{"compound": "BaRe2Ir4P2", "space_group": "P4/mmm", "method": "r²SCAN", "volume per atom [A^3/atom]": 17}
{"compound": "AlB2-type YB2", "space_group": "P6/mmm", "method": "LDA", "volume per atom [A^3/atom]": 12, "experiment": "volume 11.98 Å³/atom (diffraction)"}
{"compound": "MoSCl3", "space_group": "C2/c, no. 15", "method": "GGA-PBE", "volume per atom [A^3/atom]": 29, "experiment": "MoSCl3 (Pnma): volume 25.29 Å³/atom (293 K, diffraction)"}
{"compound": "Na3YBr6", "space_group": "P21/c", "method": "r²SCAN", "volume per atom [A^3/atom]": 30}
{"compound": "Zr2N2S", "space_group": "P-3m1", "system": "at 8 GPa", "method": "GGA-PBEsol", "volume per atom [A^3/atom]": 14, "experiment": "Zr2N2S (P-3m1) at ambient pressure: volume 14.43 Å³/atom (diffraction)"}
{"compound": "InGaN2", "space_group": "I-42d, no. 122", "method": "GGA-PBEsol", "volume per atom [A^3/atom]": 13}
{"compound": "BePbSnSe3", "space_group": "P3m1, no. 156", "method": "PET-OMAD-S (machine-learned potential)", "volume per atom [A^3/atom]": 24}
{"compound": "CrTiS2", "space_group": "P-3m1", "method": "GGA-PBE", "volume per atom [A^3/atom]": 15}
{"compound": "TaOCl2", "space_group": "C2/m", "method": "r²SCAN", "volume per atom [A^3/atom]": 21}
{"compound": "B2 MgLa", "space_group": "Pm-3m", "system": "+2% uniaxial strain along [001]", "method": "LDA", "volume per atom [A^3/atom]": 29, "experiment": "unstrained MgLa (Pm-3m): volume 31.05 Å³/atom (diffraction)"}
{"compound": "LiBGeO4", "space_group": "I-4, no. 82", "method": "WC", "volume per atom [A^3/atom]": 10, "experiment": "volume 9.99 Å³/atom (diffraction)"}
{"compound": "Mn3Cr4O12", "space_group": "R3c", "method": "r2SCAN+U", "volume per atom [A^3/atom]": 10}
{"compound": "ReZn", "space_group": "P-3m1, no. 164", "method": "r²SCAN", "volume per atom [A^3/atom]": 14}
{"compound": "K2Na(BF4)F2", "space_group": "I-4m2, no. 119", "method": "r²SCAN", "volume per atom [A^3/atom]": 15}
{"compound": "orthorhombic GdAlO3", "method": "GGA-PBE", "volume per atom [A^3/atom]": 11, "experiment": "volume 10.38 Å³/atom (295 K, diffraction)"}
{"compound": "zinc-blende GaAs", "space_group": "F-43m, no. 216", "method": "GGA-PBEsol", "volume per atom [A^3/atom]": 23, "experiment": "volume 22.59 Å³/atom (diffraction)"}
{"compound": "Hg3Sb2O2F8", "space_group": "P-1, no. 2", "method": "r2SCAN+rVV10", "volume per atom [A^3/atom]": 16}
{"compound": "AuCu3-type YSn3", "method": "GGA-PBEsol", "volume per atom [A^3/atom]": 25}
{"compound": "SiNF", "space_group": "Pca21, no. 29", "method": "optB86b-vdW", "volume per atom [A^3/atom]": 12}
{"compound": "stishovite (SiO2)", "space_group": "P42/mnm", "method": "r²SCAN", "volume per atom [A^3/atom]": 8, "experiment": "volume 7.76 Å³/atom (diffraction)"}
{"compound": "PbGa2O4", "space_group": "Ama2", "method": "r2SCAN+rVV10", "volume per atom [A^3/atom]": 15, "experiment": "volume 15.07 Å³/atom (diffraction)"}
{"compound": "HfZrO4", "space_group": "P-4m2", "system": "-3% uniaxial strain along [001]", "method": "MACE-MPA-0+D3(BJ) (machine-learned potential)", "volume per atom [A^3/atom]": 11}
{"compound": "Y2Pd2Pb", "space_group": "P4/mbm, no. 127", "method": "r²SCAN", "volume per atom [A^3/atom]": 22, "experiment": "volume 21.95 Å³/atom (diffraction)"}
{"compound": "Ta2MoS6", "space_group": "Cm, no. 8", "method": "r²SCAN", "volume per atom [A^3/atom]": 20}
{"compound": "wurtzite InN", "space_group": "P63mc, no. 186", "system": "at 4.5 GPa", "method": "TPSS", "volume per atom [A^3/atom]": 15, "experiment": "InN (P63mc) at ambient pressure: volume 15.39 Å³/atom (diffraction)"}
{"compound": "Cs3PO4", "space_group": "Pnma", "system": "no spin", "method": "r²SCAN", "volume per atom [A^3/atom]": 22}
{"compound": "L10 MnAl", "method": "r²SCAN", "volume per atom [A^3/atom]": 14}
{"compound": "Ag2HgBr4", "space_group": "Cmmm", "method": "r2SCAN+rVV10", "volume per atom [A^3/atom]": 27}
{"compound": "Mo2TaWN2", "space_group": "P4mm, no. 99", "method": "GGA-PBEsol", "volume per atom [A^3/atom]": 12}
{"compound": "beta-brass (CuZn)", "method": "r2SCAN+rVV10", "volume per atom [A^3/atom]": 12, "experiment": "volume 12.77 Å³/atom (diffraction)"}
{"compound": "ScGaN2", "space_group": "P3m1, no. 156", "system": "-1.5% biaxial strain in the (0001) plane", "method": "RPBE", "volume per atom [A^3/atom]": 13}
{"compound": "fluorite-type PtIn2", "method": "GGA-PBE", "volume per atom [A^3/atom]": 23, "experiment": "volume 21.37 Å³/atom (diffraction)"}